DFT results

ordered HgTe0.75S0.25 (space group P-43m); Stillinger-Weber (force field); Hill shear modulus: 15.90 GPa; Young's modulus E in the Hill approximation: 42.90 GPa; maximum zone-centre vibrational frequency of the computational cell: 321.1 cm^-1; mixing energy relative to HgTe and HgS in the F-43m structure: 15.33 meV/atom; Poisson's ratio (Voigt–Reuss–Hill average): 0.349; longitudinal wave velocity of the polycrystalline aggregate: 2.915 km s⁻¹
Cs2SnI6 (cesium hexaiodostannate) (space group Fm-3m); PBEsol; Hill shear modulus: 5.36 GPa; Young's modulus E in the Hill approximation: 13.90 GPa; elastic constant C11: 15.49 GPa; elastic constant C12: 9.31 GPa; elastic constant C44: 7.75 GPa; Poisson's ratio (Voigt–Reuss–Hill average): 0.296
rock-salt RbBr (space group Fm-3m); PBE; Hill shear modulus: 6.32 GPa; Young's modulus E in the Hill approximation: 16.10 GPa; elastic constant C11: 27.02 GPa; elastic constant C12: 4.28 GPa; elastic constant C44: 4.17 GPa; maximum zone-centre vibrational frequency of the computational cell: 81.42 cm^-1; vs expt.: shear modulus = 6.46 GPa (rock salt, single crystal, 295 K, Hill average of single-crystal constants, ultrasonic pulse), Young's modulus = 17 GPa (polycrystal, 298 K), C11 = 31.63 GPa (300 K), C12 = 4.9 GPa (NaCl structure, 298 K, adiabatic), C44 = 4.08 GPa (at 4.2 K, on a single crystal)
MgZnO2 (space group P3m1); PBEsol; Hill shear modulus: 43.33 GPa; Young's modulus E in the Hill approximation: 117.3 GPa; elastic constant C11: 200.4 GPa; elastic constant C12: 113.7 GPa; elastic constant C13: 99.58 GPa
YScGaN3 (space group P3m1); PET-OMAD-S+D3(BJ) (machine-learned potential); Hill shear modulus: 88.18 GPa; Young's modulus E in the Hill approximation: 229.8 GPa; elastic constant C11: 349.3 GPa; elastic constant C12: 141.8 GPa; elastic constant C13: 99.29 GPa; elastic constant C33: 372.4 GPa
TaWSiGe (space group Pmm2), superlattice with a 1 + 1 repeat; MACE-MPA-0 (machine-learned potential) (remark: doubtful: it relaxed to a cell whose proportions differ from the given one's by over 8%); Hill shear modulus: 69.36 GPa; Young's modulus E in the Hill approximation: 184.2 GPa; Poisson's ratio (Voigt–Reuss–Hill average): 0.328; longitudinal wave velocity of the polycrystalline aggregate: 4.736 km s⁻¹; vt (polycrystal): 2.399 km s⁻¹; Debye temperature from elastic constants: 317.5 K
Sc2CoIrO6 (space group C2/m); SevenNet-l3i5 (machine-learned potential) (remark: doubtful: it relaxed to a cell whose proportions differ from the given one's by over 8%); Hill shear modulus: 34.90 GPa; Young's modulus E in the Hill approximation: 95.08 GPa; Poisson's ratio (Voigt–Reuss–Hill average): 0.362; longitudinal wave velocity of the polycrystalline aggregate: 5.067 km s⁻¹; vt (polycrystal): 2.356 km s⁻¹; Debye temperature from elastic constants: 349.5 K
ordered Sr0.5Ca0.5S (space group P4/mmm); LDA; Hill shear modulus: 40.31 GPa; Young's modulus E in the Hill approximation: 99.53 GPa; maximum zone-centre vibrational frequency of the computational cell: 262.4 cm^-1; Poisson's ratio (Voigt–Reuss–Hill average): 0.234; longitudinal wave velocity of the polycrystalline aggregate: 5.888 km s⁻¹; vt (polycrystal): 3.467 km s⁻¹
Al2PN (space group P-4m2); PET-OMAD-S (machine-learned potential); Hill shear modulus: 66.13 GPa; Young's modulus E in the Hill approximation: 168.2 GPa; elastic constant C11: 231.2 GPa; elastic constant C12: 44.17 GPa; elastic constant C13: 94.77 GPa; elastic constant C33: 176.2 GPa
VW3N4 (space group P-6m2); PET-OMAD-S (machine-learned potential); Hill shear modulus: 151.8 GPa; Young's modulus E in the Hill approximation: 398.1 GPa; elastic constant C11: 564.4 GPa; elastic constant C12: 201.8 GPa; elastic constant C13: 254.0 GPa; elastic constant C33: 625.5 GPa
Li4H3Cl (space group Pm-3m); PBEsol; Hill shear modulus: 30.60 GPa; Young's modulus E in the Hill approximation: 71.10 GPa; maximum zone-centre vibrational frequency of the computational cell: 768.6 cm^-1; Poisson's ratio (Voigt–Reuss–Hill average): 0.162; longitudinal wave velocity of the polycrystalline aggregate: 7.863 km s⁻¹; vt (polycrystal): 4.995 km s⁻¹
pyrite iron(II) disulfide, under 15 GPa; PBEsol; Hill shear modulus: 179.3 GPa; Young's modulus E in the Hill approximation: 434.6 GPa; elastic constant C11: 579.5 GPa; elastic constant C12: 87.20 GPa; elastic constant C44: 144.8 GPa; vs expt.: FeS2 (Pa-3) at ambient pressure: C11 = 381.8 GPa (single crystal, 300 K), C12 = 32 GPa (single crystal, x-ray thermal diffuse scattering), C44 = 109.4 GPa (single crystal, 300 K); FeS2 (pyrite, Pa-3) at ambient pressure: shear modulus = 125.7 GPa (298 K, Voigt-Reuss-Hill average), Young's modulus = 299.9 GPa
zinc-blende AlP (space group F-43m), +1% uniaxial strain along [111]; PBEsol; Hill shear modulus: 46.05 GPa; Young's modulus E in the Hill approximation: 117.0 GPa; E_strained − E_unstrained: 0.928 meV/atom; σ_uniaxial (tensile > 0): 1.464 GPa; Poisson's ratio (Voigt–Reuss–Hill average): 0.270
MgHgS2 (space group P-4m2); PET-OMat-S (machine-learned potential); Hill shear modulus: 17.53 GPa; Young's modulus E in the Hill approximation: 47.31 GPa; elastic constant C11: 82.51 GPa; elastic constant C12: 31.10 GPa; elastic constant C13: 45.55 GPa; elastic constant C33: 61.72 GPa
rock-salt scandium arsenide (space group Fm-3m); PET-OMat-S (machine-learned potential); Hill shear modulus: 50.32 GPa; Young's modulus E in the Hill approximation: 125.6 GPa; elastic constant C11: 187.8 GPa; elastic constant C12: 30.75 GPa; elastic constant C44: 37.07 GPa; Poisson's ratio (Voigt–Reuss–Hill average): 0.248
ordered Sc0.5In0.5N (space group P4/mmm); PET-MAD-S 1.6 (machine-learned potential); Hill shear modulus: 125.2 GPa; Young's modulus E in the Hill approximation: 309.6 GPa; elastic constant C11: 391.2 GPa; elastic constant C12: 75.20 GPa; elastic constant C13: 125.2 GPa; elastic constant C33: 324.6 GPa
Y2InCu3O6 (space group C2/m); PBEsol; Hill shear modulus: 32.68 GPa; Young's modulus E in the Hill approximation: 90.34 GPa; maximum zone-centre vibrational frequency of the computational cell: 664.6 cm^-1; mixing energy relative to YCuO2 and InCuO2 in the R-3m structure: 24.08 meV/atom; Poisson's ratio (Voigt–Reuss–Hill average): 0.382; longitudinal wave velocity of the polycrystalline aggregate: 5.601 km s⁻¹
Pt2Co21B6 (space group Fm-3m); MACE-MPA-0 (machine-learned potential); Hill shear modulus: 92.52 GPa; Young's modulus E in the Hill approximation: 246.4 GPa; elastic constant C11: 357.4 GPa; elastic constant C12: 187.5 GPa; elastic constant C44: 97.96 GPa; Poisson's ratio (Voigt–Reuss–Hill average): 0.332
KScO2 (space group R-3m); PET-OMAD-S (machine-learned potential); Hill shear modulus: 63.94 GPa; Young's modulus E in the Hill approximation: 158.7 GPa; elastic constant C11: 220.8 GPa; elastic constant C12: 62.23 GPa; elastic constant C13: 40.32 GPa; elastic constant C33: 194.7 GPa
ordered InSb0.25As0.75 (space group P-43m); PBEsol; Hill shear modulus: 23.61 GPa; Young's modulus E in the Hill approximation: 61.42 GPa; maximum zone-centre vibrational frequency of the computational cell: 200.9 cm^-1; mixing energy relative to InAs and InSb in the F-43m structure: 17.14 meV/atom; Poisson's ratio (Voigt–Reuss–Hill average): 0.301; Vickers hardness (empirical model): 3.565 GPa
TaNb3Ru4Sb4 (space group P-43m); PET-OMAD-S (machine-learned potential); Hill shear modulus: 60.64 GPa; Young's modulus E in the Hill approximation: 162.8 GPa; maximum zone-centre vibrational frequency of the computational cell: 234.1 cm^-1; mixing energy relative to TaRuSb and NbRuSb in the F-43m structure: -1.171 meV/atom; Poisson's ratio (Voigt–Reuss–Hill average): 0.343; longitudinal wave velocity of the polycrystalline aggregate: 5.091 km s⁻¹
A15 V3Sb; PET-OMAD-S (machine-learned potential); Hill shear modulus: 84.64 GPa; Young's modulus E in the Hill approximation: 219.1 GPa; elastic constant C11: 317.2 GPa; elastic constant C12: 107.3 GPa; elastic constant C44: 73.28 GPa; Poisson's ratio (Voigt–Reuss–Hill average): 0.294
sphalerite zinc selenide, -1% biaxial strain parallel to (001); PBEsol; Hill shear modulus: 28.67 GPa; Young's modulus E in the Hill approximation: 75.46 GPa; E_strained − E_unstrained: 1.355 meV/atom; direction-averaged in-plane stress σip (positive for tension): -0.852 GPa; Poisson's ratio (Voigt–Reuss–Hill average): 0.316; vs expt.: unstrained ZnSe (F-43m): shear modulus = 29.1 GPa, Young's modulus = 69 GPa; unstrained ZnSe (zinc blende, F-43m): Poisson's ratio = 0.28
hawleyite (cadmium sulphide), +1% biaxial strain parallel to (111); PBEsol; Hill shear modulus: 17.93 GPa; Young's modulus E in the Hill approximation: 48.78 GPa; E_strained − E_unstrained: 1.529 meV/atom; direction-averaged in-plane stress σip (positive for tension): 1.033 GPa; Poisson's ratio (Voigt–Reuss–Hill average): 0.360; vs expt.: unstrained CdS (P63mc): shear modulus = 15 GPa, Young's modulus = 42 GPa, Poisson's ratio = 0.38